r2SCAN+rVV10 predicts that BaSn2O2(OH)2 (P21/m) has a vib. entropy (50 K) of 33.3 J/(mol K), a vib. entropy (100 K) of 81.9 J/(mol K), a vib. entropy (200 K) of 160.2 J/(mol K), a vib. entropy (298 K) of 219.6 J/(mol K), a vib. entropy (600 K) of 344.7 J/(mol K) and a vib. entropy (1000 K) of 446.4 J/(mol K). PBEsol+DMFT gives Ta2NbCN2 (Cm, #8) a Sommerfeld parameter γ of 6.114 mJ/(mol K²). PBEsol+DMFT gives the (100) surface of CaFe2SiP (I4mm) (5.8 Å film) a Sommerfeld parameter γ of 74.40 mJ/(mol K²). DFT (r2SCAN) gives CaAg4 (I4/m, #87) an energy above the convex hull of 45 meV atom⁻¹, a cohesive energy Ec of 2.86 eV atom⁻¹, an electronic DOS g(EF) of 0.34 per eV per atom, a band-structure Sommerfeld coefficient γ_band of 4.05 mJ/(mol K²) and a density ρ of 7.98 g/cc. PBEsol+DMFT predicts that the (001) face of PdAgO2 (P2/m, #10) (d_slab = 8.4 Å) has a Sommerfeld parameter γ of 15.284 mJ/(mol K²). r2SCAN+rVV10 predicts that amorphous P5Te52Se43 (remark: a learned potential made the glass) has a vibrational entropy at 300 K of 5.75 k_B per atom and an E_ZPE of 21.0 meV atom⁻¹. DFT (r2SCAN) gives Ta6Cr7 (R-3m, #166) an energy above the convex hull of 63 meV atom⁻¹, a cohesive energy Ec of 5.49 eV atom⁻¹, an electronic DOS g(EF) of 0.79 per eV per atom, a band-structure Sommerfeld coefficient γ_band of 24.2 mJ/(mol K²), a density ρ of 12.72 g/cc and a formation energy per atom including spin-orbit coupling of 0.053 eV atom⁻¹. PBEsol+DMFT predicts that Ti5Co3 (P4/mmm, #123) (under 12 GPa pressure) has a Sommerfeld parameter γ of 23.768 mJ/(mol K²). PBEsol+DMFT gives InHf2Ti (P4/mmm, #123) a Sommerfeld parameter γ of 10.928 mJ/(mol K²). DFT (r2SCAN) predicts that LaRh2GaSi (P4/nmm, #129) has an energy above the convex hull of 13 meV atom⁻¹, a cohesive energy Ec of 5.49 eV atom⁻¹, an electronic DOS g(EF) of 0.68 per eV per atom, a band-structure Sommerfeld coefficient γ_band of 8.00 mJ/(mol K²) and a density ρ of 8.14 g/cc. DFT (r2SCAN) gives Mg2HfRh4Ga (P4/mmm, #123) an energy above the convex hull of 0.0 meV atom⁻¹, a cohesive energy Ec of 5.13 eV atom⁻¹, an electronic DOS g(EF) of 0.21 per eV per atom, a band-structure Sommerfeld coefficient γ_band of 3.92 mJ/(mol K²), a density ρ of 9.91 g/cc and a formation energy per atom including spin-orbit coupling of -0.835 eV atom⁻¹. r2SCAN+rVV10 gives Ba2Ge2Bi (P4/mbm, #127) an energy above the convex hull of 114 meV atom⁻¹, a cohesive energy Ec of 3.74 eV atom⁻¹, an electronic DOS g(EF) of 0.33 per eV per atom, a band-structure Sommerfeld coefficient γ_band of 3.95 mJ/(mol K²), a density ρ of 6.55 g/cc and a formation energy per atom including spin-orbit coupling of -0.716 eV atom⁻¹. PBEsol+DMFT gives TiRhCoCu (F-43m, #216) a Sommerfeld parameter γ of 13.404 mJ/(mol K²). PBEsol+DMFT gives Y5ScFe2O2 (Amm2) (on the lattice of Y5ScGa2O2) a Sommerfeld parameter γ of 33.00 mJ/(mol K²). PBEsol+DMFT gives LaNiO3 (P4/mbm, #127) a Sommerfeld parameter γ of 9.535 mJ/(mol K²). In experiments on LaNiO3 (R-3c), the Sommerfeld coefficient is 11.7 mJ/(mol K²) (on a single crystal). r2SCAN+U gives Ca3NiTiO6 (R-3c, #167) a Cv (T = 50 K) of 28 J/(mol K), a Cv (T = 100 K) of 95 J/(mol K), a Cv (T = 200 K) of 182 J/(mol K), a Cv (T = 298 K) of 222 J/(mol K), a Cv (T = 600 K) of 258 J/(mol K) and a Cv (T = 1000 K) of 268 J/(mol K).